Computed values

crystal; space group; case; functional; remark; result; experiment
orthorhombic CrVO4; Pmn21, #31; -; r2SCAN+U; -; magnetization M 0.5 μB per atom; -
monoclinic Rb5ICl4; C2/m, #12; -; HSE06; -; "theoretical lowest direct bandgap 5.03 eV; theoretical band gap with SOC 4.84 eV; theoretical smallest same-k valence-to-conduction gap with SOC 4.84 eV"; -
NaCl-type MnTe; -; -; GW (G0W0@r2SCAN); -; "theoretical lowest direct bandgap 1.68 eV; theoretical band gap with SOC 0.81 eV; QP renormalization factor Z_VBM 0.74; Z(CBM) 0.75"; "MnTe (B8, P63/mmc): optical gap = 1.3 eV; MnTe (NiAs type, P63/mmc): smallest direct gap = 1.3 eV (approximate)"
trigonal U2PH2Se; P-3m1, #164; -; r²SCAN; -; "mean atoms-in-molecules (AIM) basin volume for U 19.5 Å^3; mean atoms-in-molecules (AIM) basin volume for P 23.3 Å^3; mean atoms-in-molecules (AIM) basin volume for H 6.4 Å^3; mean atoms-in-molecules (AIM) basin volume for Se 25.6 Å^3"; -
K3TaSe4; Pnma; -; r2SCAN+rVV10; -; "hull distance 0.0 meV/atom; cohesive energy 4.06 eV per atom; D_calc 4.00 g/cm^3; formation enthalpy with spin-orbit coupling -1.325 eV per atom"; -
tetragonal Y5Sn2Te5; I4/mmm, #139; -; PBEsol; -; theoretical VBM–CBM gap 0.0 eV; -
rhombohedral Rb6HgF12; R-3, #148; -; r²SCAN; -; magnetization M 0.1 μB per atom; -
tetragonal In8Ga5Sn; I-4, #82; 119Sn Mössbauer spectrum; r²SCAN; -; "isomer shift (IS) at the Sn site relative to CaSnO3 or SnO2 2.70 mm/s; QS(Sn) -0.21 mm/s; Vzz(Sn) 2.55 ×10²¹ V/m²; ηQ(Sn) 0.00"; -
KTiVCl6; C2/c; -; r2SCAN+U+rVV10; -; "nearest-neighbour Ti–Cl distance 2.43 Å; nearest-neighbour V–Cl distance 2.48 Å; nearest-neighbour K–Cl distance 3.06 Å"; -
monoclinic C2H3Cl3; P21/c, #14; -; r2SCAN+rVV10; -; "mh at 26° to [100] 3.0 m0; mh* at 3° from [101] 8.8 m0; hole effective mass along b 9.6 m0"; -
tetragonal HfNi15Sn4; P4/mmm, #123; -; r²SCAN; -; "mean atoms-in-molecules (AIM) basin volume for Hf 11.9 Å^3; mean atoms-in-molecules (AIM) basin volume for Ni 12.0 Å^3; mean atoms-in-molecules (AIM) basin volume for Sn 14.8 Å^3"; -
monoclinic CaCu(SeO3)2; C2/c, #15; -; r2SCAN+U; -; V/N 14 A^3/atom; -
monoclinic Fe(PO4)F; C2/c, #15; -; r2SCAN+U; -; second-order elastic constant C46 -3.0 GPa; -
hexagonal SrPd5(10-10) covered by trigonal Zr5Te6(10-11); -; -; r2SCAN+rVV10; -; "work of separation W_sep 2.59 J/m2; shortest film–substrate distance 2.50 Å; work function of the film minus that of the substrate -1.23 eV"; -
Rb2Cs2ThO4; C2/m; -; PBEsol; -; formation enthalpy -2.1 eV per atom; -
tetragonal Y5SnS4; I4/m, #87; -; r²SCAN; -; theoretical VBM–CBM gap 0.0 eV; -
orthorhombic La2CuAg3; Fmmm, #69; -; r²SCAN; -; "ε2^inter(0.5 eV) 45; ε2^inter(0.75 eV) 44; ε2^inter(1 eV) 52; ε2^inter(1.25 eV) 41; ε2^inter(1.5 eV) 16; ε2^inter(2 eV) 7.1"; -
GeO2; -; diffusion of interstitial Pd, α-quartz, +2 charge state; HSE06; this method missed its lab check; [0 0 1] migration barrier 0.86 eV; -
Pc Ag2ZnSiO4(010) on I41/a BaWO4(101); -; -; r2SCAN+rVV10 with HSE06 band edges; -; "valence band offset (film relative to the substrate) 1.69 eV; conduction band offset (film relative to the substrate) -2.34 eV"; -
zinc-blende InSb; F-43m; -; LDA; -; V/N 34 A^3/atom; volume = 33.85 Å³/atom (diffraction)
hexagonal Zn2Sn3O8; P63mc, #186; -; r2SCAN shifted to the HSE06 gap; -; "E_onset (direct absorption, α = 1/μm) 3.58 eV; theoretical absorption threshold measured from the band-gap energy 0.34 eV; E_onset (direct absorption, α = 10/μm) 4.68 eV; α_dir(589 nm) 0.00 per μm; maximum theoretical PV efficiency for a 0.5-micrometer-thick absorber (direct absorption only) 1.0 %"; -
monoclinic NaNi4O8(001) surface; C2/m, #12; -; r²SCAN; -; WF 5.7 eV; -
triclinic Ba2Zr3VF20; P1, #1; -; r²SCAN; -; V/N 15 A^3/atom; -
orthorhombic Cr2SiB2; Cmmm, #65; -; r²SCAN; -; "Vzz(Cr) -1.25 ×10²¹ V/m²; ηQ(Cr) 0.03; absolute value of the nuclear quadrupole coupling constant of chromium 4.53 MHz; highest NQR transition frequency for Cr 2.26 MHz; Vzz(Si) -0.91 ×10²¹ V/m²; ηQ(Si) 0.03"; -